{"compound": "S", "space_group": "P3221", "method": "PET-OMat-S (machine-learned potential)", "lowest optical phonon at the zone centre (negative if imaginary) [cm⁻¹]": 27.71}
{"compound": "Ta2NbN3", "space_group": "R32", "system": "+3.6% biaxial strain in the (0001) plane", "method": "PBEsol", "lowest optical phonon at the zone centre (negative if imaginary) [cm⁻¹]": 189.6}
{"compound": "Mo3Ag", "space_group": "Cmmm", "method": "PBEsol", "lowest optical phonon at the zone centre (negative if imaginary) [cm⁻¹]": 23.31, "electron-phonon coupling constant λ": 0.589, "electrons' mean free path at 300 K [nm]": 6.803}
{"compound": "purple plague (AuAl2)", "space_group": "Fm-3m", "system": "+1.6% biaxial strain in the (110) plane", "method": "PBEsol", "lowest optical phonon at the zone centre (negative if imaginary) [cm⁻¹]": 217.0, "electron-phonon coupling constant λ": 0.340, "electrons' mean free path at 300 K [nm]": 18.09}
{"compound": "TaNbGe", "space_group": "P3m1", "method": "r2SCAN", "lowest optical phonon at the zone centre (negative if imaginary) [cm⁻¹]": 132.3, "resistivity from phonons at 300 K (in the basal plane) [μΩ cm]": 23.84, "resistivity from phonons at 300 K (along c) [μΩ cm]": 27.01, "electron-phonon coupling constant λ": 0.449, "electrons' mean free path at 300 K [nm]": 7.382}
{"compound": "antifluorite dimagnesium silicide", "system": "-0.5% biaxial strain in the (110) plane", "method": "PBEsol", "lowest optical phonon at the zone centre (negative if imaginary) [cm⁻¹]": 259.3}
{"compound": "L1₂-ordered Pt3Ag", "method": "MACE-MPA-0 (machine-learned potential)", "lowest optical phonon at the zone centre (negative if imaginary) [cm⁻¹]": 101.1}
{"compound": "wurtzite cadmium(II) telluride", "space_group": "P63mc", "method": "PBEsol", "lowest optical phonon at the zone centre (negative if imaginary) [cm⁻¹]": 26.95, "mean lattice thermal conductivity at 300 K [W/(m K)]": 5.045, "lattice thermal conductivity across the c axis at 300 K [W/(m K)]": 4.812, "lattice thermal conductivity along the c axis at 300 K [W/(m K)]": 5.511, "mean lattice thermal conductivity at 300 K with a single isotope of each element [W/(m K)]": 5.135, "expt.": "CdTe (F-43m): thermal conductivity = 0.06 W/(cm K), or 6 W/(m K) (298 K, approximate value), thermal conductivity = 7.5 W/(m K) (300 K), thermal conductivity = 6.2 W/(m K)"}
{"compound": "Ti3HfCN3", "space_group": "P4mm", "method": "PBEsol", "lowest optical phonon at the zone centre (negative if imaginary) [cm⁻¹]": 137.3, "resistivity from phonons at 300 K (in the basal plane) [μΩ cm]": 23.08, "resistivity from phonons at 300 K (along c) [μΩ cm]": 38.10, "electron-phonon coupling constant λ": 0.692, "electrons' mean free path at 300 K [nm]": 3.801}
{"compound": "AlBNP", "space_group": "P3m1", "system": "-1.5% uniaxial strain along [1-100]", "method": "PBE", "lowest optical phonon at the zone centre (negative if imaginary) [cm⁻¹]": 183.8}
{"compound": "dibarium nitride", "space_group": "R-3m", "system": "+2% biaxial strain in the (0001) plane", "method": "SevenNet-l3i5 (machine-learned potential)", "lowest optical phonon at the zone centre (negative if imaginary) [cm⁻¹]": 51.03}
{"compound": "B2NP", "space_group": "P3m1", "system": "-0.75% biaxial strain in the (0001) plane", "method": "PBEsol", "lowest optical phonon at the zone centre (negative if imaginary) [cm⁻¹]": 267.9}
{"compound": "NiAs-type palladium monotelluride", "system": "at 2 GPa", "method": "PET-OMAD-S (machine-learned potential)", "lowest optical phonon at the zone centre (negative if imaginary) [cm⁻¹]": 88.63}
{"compound": "cuprite dicopper oxide", "system": "+1.5% uniaxial strain along [001], other dimensions held", "method": "PBEsol", "lowest optical phonon at the zone centre (negative if imaginary) [cm⁻¹]": 65.98}
{"compound": "ω-titanium", "system": "at 3 GPa", "method": "GFN1-xTB (tight binding)", "lowest optical phonon at the zone centre (negative if imaginary) [cm⁻¹]": -49.22}
{"compound": "Zn2SSe", "space_group": "P3m1", "system": "-2.25% uniaxial strain along [0001], other dimensions held", "method": "PBEsol", "lowest optical phonon at the zone centre (negative if imaginary) [cm⁻¹]": 51.87, "mean electronic relative permittivity": 6.571, "long-wavelength refractive index (mean over directions)": 2.563}